{"formula": "TiFe2Si (titanium iron silicide)", "sg": "Fm-3m, #225", "xc": "DFT-PBEsol", "V/N [Å³ per atom]": 11.1}
{"formula": "K2RbAuBr2 (potassium rubidium gold bromide)", "sg": "Imm2, #44", "xc": "DFT-r2SCAN", "V/N [Å³ per atom]": 38.3}
{"formula": "Na2CdF6 (sodium cadmium fluoride)", "sg": "Fm-3m, #225", "xc": "DFT (LDA)", "V/N [Å³ per atom]": 12.5}
{"formula": "Pb8Ti8O23", "sg": "Pmm2", "xc": "DFT-r2SCAN", "V/N [Å³ per atom]": 13.7}
{"formula": "In2Se5 (indium selenide)", "sg": "C2/m, #12", "xc": "r²SCAN+D3(BJ)", "V/N [Å³ per atom]": 27.3}
{"formula": "MgPb2SnS4 (magnesium lead tin sulfide)", "sg": "P2/m, #10", "xc": "DFT-PBEsol", "V/N [Å³ per atom]": 23.2}
{"formula": "Sb2Se2Te", "sg": "R-3m, #166", "case": "under uniaxial strain of -3% in the [0001] direction", "measured": "unstrained Sb2Se2Te (R3m): volume 28.79 Å³/atom (diffraction)", "xc": "r²SCAN+D3(BJ)", "V/N [Å³ per atom]": 28.2}
{"formula": "TlSbSe2", "sg": "P21/c", "measured": "TlSbSe2 (Cmmm): volume 28.21 Å³/atom (diffraction)", "xc": "r²SCAN+rVV10", "V/N [Å³ per atom]": 29.6}